Simulation summary

At the PET-MAD-S 1.6 (machine-learned potential) level, AlB2-type VB2 in P6/mmm shows a modulus of rigidity (Hill average) of 239.6 GPa, a modulus of elasticity (Hill average) of 540.5 GPa, an elastic modulus C11 of 622.0 GPa, an elastic modulus C12 of 106.0 GPa, an elastic modulus C13 of 55.69 GPa and an elastic modulus C33 of 517.4 GPa. In the lab, it shows a Young's modulus of 510 GPa.
At the PET-OMAD-S (machine-learned potential) level, TiNbC2 in #123 shows a modulus of rigidity (Hill average) of 159.3 GPa, a modulus of elasticity (Hill average) of 395.9 GPa, a highest phonon frequency at q = 0 for the cell used in the calculation of 619.8 cm-1, an E_mix (ref. TiC and NbC, both Fm-3m) of -39.84 meV/atom, a Hill-averaged Poisson ratio of 0.242 and an isotropic aggregate VP of 8.477 km/s.
At the PET-OMAD-S (machine-learned potential) level, wurtzite ZnO in P63mc (at 8 GPa) shows a modulus of rigidity (Hill average) of 31.94 GPa, a modulus of elasticity (Hill average) of 90.45 GPa, an elastic modulus C11 of 225.1 GPa, an elastic modulus C12 of 165.7 GPa, an elastic modulus C13 of 147.7 GPa and an elastic modulus C33 of 245.8 GPa. Experimentally, ZnO (P63mc) at ambient pressure has a Young's modulus of 122 GPa (single crystal), a C11 of 210 GPa (single crystal), a C12 of 121.1 GPa (single crystal, 300 K), a C13 of 105.1 GPa (single crystal) and a C33 of 211 GPa. Experimentally, ZnO (wurtzite, P63mc) at ambient pressure has a shear modulus of 43 GPa (single crystal, average computed from measured stiffnesses).
According to PET-OMAD-S (machine-learned potential), Mg2AgRh in Fm-3m has a modulus of rigidity (Hill average) of 21.15 GPa, a modulus of elasticity (Hill average) of 59.02 GPa, a highest phonon frequency at q = 0 for the cell used in the calculation of 290.6 cm-1, an E_mix (ref. MgRh and MgAg, both Pm-3m) of -19.17 meV/atom and a Hill-averaged Poisson ratio of 0.395.